1. VCrMnRu (space group F-43m): r2SCAN meta-GGA C11 280 GPa, C12 106 GPa, C44 104 GPa
2. Cs10Ge4MoS16 (space group #8), (1 1 -2) surface: r2SCAN meta-GGA γ_surf 0.12 J/m^2
3. KZn4Sb3O12 (space group #146), negative charge carriers (e⁻): r2SCAN with spin–orbit coupling maximum PF/τ at room temperature 2.2 ×10¹⁰ W/(m K² s), maximum PF/τ at 600 K 6.1 ×10¹⁰ W/(m K² s), maximum PF/τ at 900 K 11 ×10¹⁰ W/(m K² s)
4. Cu2MgGeSe4 (space group #121): HSE06 with spin–orbit coupling intrinsic Seebeck coefficient at 600 K -612 uV/K, intrinsic Seebeck coefficient at 900 K -362 uV/K
5. Ir2CuGa2 (space group P4/mbm): r2SCAN meta-GGA bare conduction-electron plasma energy E_p 4.46 eV, minimum unscreened plasma energy over polarizations 4.18 eV, energy of the lowest plasmon mode 19.30 eV, plasmonic quality factor −ε_1/ε_2 at 633 nm 0.16, solar energy absorption of an opaque layer 42 %, visible light transmittance of a 10 nm film 28 %
6. Y4PSe2 (space group #166): r2SCAN+rVV10 C11 136 GPa, C12 32.6 GPa, C13 50.6 GPa, C33 131 GPa, C44 53.0 GPa, C14 19.8 GPa
7. In3AuSb4 (space group #121): DFT (PBEsol) V/N 33.1 Å^3/atom
8. LaGa2 on Ge(111): r2SCAN meta-GGA γ_int 0.05 J/m^2
9. YMgPd4Al2 (space group #166): r2SCAN meta-GGA number of electrons in occupied 4d states per Y atom 1.8, DOS-weighted average of E − E_F over occupied Y 4d states -2.58 eV, number of electrons in occupied 4d states per Pd atom 9.4, DOS-weighted average of E − E_F over occupied Pd 4d states -3.59 eV, number of electrons in occupied 3p states per Al atom 2.4, DOS-weighted average of E − E_F over occupied Al 3p states -3.17 eV
10. CrB-type ScSi: r2SCAN meta-GGA a-axis lattice constant 4.002 Å, cell length b 9.903 Å, unit-cell parameter c 3.661 Å, density ρ 3.344 g/cc, ⟨d_NN⟩ 2.601 Å, shortest Sc–neighbor distance in the first coordination shell 2.773 Å [experiment: a = 3.988, b = 9.882, c = 3.659 Å (powder, experimental cell quoted from ICSD 42946, on the paper's own axes), density = 3.36 g/cm³ (CrB type)]
11. Ca3AlN3 (space group #14): GW (G₀W₀@r2SCAN) calculated minimum direct band gap 4.06 eV, QP weight at the VBM 0.75, QP weight at the CBM 0.81
12. Ba4PCl5 (space group Immm): r2SCAN+rVV10 enthalpy of formation -2.56 eV per atom
13. Y2Pt3GaSi4 (space group #115): r2SCAN meta-GGA DOS(E_F) 0.30 per eV per atom
14. Ti2Se5 (space group #166): r2SCAN+rVV10 V/N 22.0 Å^3/atom
15. RbLu7Ga6Si2O24 (space group #5): r2SCANh calculated minimum direct band gap 4.67 eV, density ρ 6.66 g/cc, energy above the convex hull of competing phases 88 meV/atom
16. Fe5CoNi2 (space group #139), under biaxial strain of +1% in the (001) plane: PBEsol+DMFT largest paramagnetic-state d-shell local moment at long times 1.756 μ_B, max. instantaneous d moment 2.357 μ_B, ratio of the quasiparticle effective mass to the band mass 3.600
17. Ge8Sb28Te64 glass (at.%): r2SCAN+rVV10 (remark: a learned potential made the glass) density ρ 5.775 g/cc, elastic modulus (E) 21.865 GPa, average number of nearest neighbors per atom 2.676, average bond length 2.853 Å, ΔE_f 0.014 eV per atom
18. ScZn2 (space group #194): r2SCAN meta-GGA ħω_p 3.23 eV, rms band velocity at the Fermi level 2.90 ×10⁵ m/s, ρ_0λ product 14.8 ×10⁻¹⁶ Ω m², plasma frequency along the direction where it is lowest 2.79 eV, largest principal value of ω_p 3.43 eV, figure of merit ρλ along the optimal transport axis 13.7 ×10⁻¹⁶ Ω m²
19. Tl3V5O14 (space group #157): r2SCAN meta-GGA electron Fröhlich coupling constant 4.87, electron polaron binding energy 246 meV, α_h 4.90, binding energy of the hole polaron 287 meV, effective LO phonon energy ħω_LO 52 meV
20. Al2SnO5 (space group #63): r2SCAN meta-GGA calculated minimum direct band gap with spin-orbit coupling 4.14 eV
21. Zr2VCrAs2 (space group #71): r2SCAN meta-GGA maximum local moment m_max 2.66 μ_B, volume magnetization μ_0M 0.11 T, absolute value of the spin polarization at E_F 14 %
22. C15H9ClO (space group #4): r2SCAN+rVV10 n-type DOS effective mass 5.2 m_e, electron effective density of states (Nc) at room temperature 3e+20 cm⁻³, splitting between the lowest and second-lowest conduction bands 0.00 eV, effective mass of holes 5.0 m_e, effective hole mass for density of states calculations 8.8 m_e, N_V (300 K) 6.5e+20 cm⁻³
23. Pd3Te2 (space group #63), (1 1 0) surface, 14.8 Å slab: DFT-LDA work function 4.85 eV
24. PdInNiSn2 (space group #156): r2SCAN meta-GGA frequency of the lowest Γ-point optical mode (negative values denote imaginary frequencies) 60.47 cm-1